Measured properties

When Co9S8 (cubic, Fm-3m, 68 atoms per cell, Co-poor limit) is measured, the cell volume is 978 Å³.
Researchers measured C (diamond, Fd-3m, 8 atoms per cell, bulk) and found that its cell volume is 45 Å³.
Researchers measured Cu3BiS3 (P212121, Z = 4, diffraction) and found that its cell volume is 539 Å³.
When FeSe (P4/nmm, 4 atoms per cell, 295 K, diffraction) is measured, the cell volume is 79 Å³.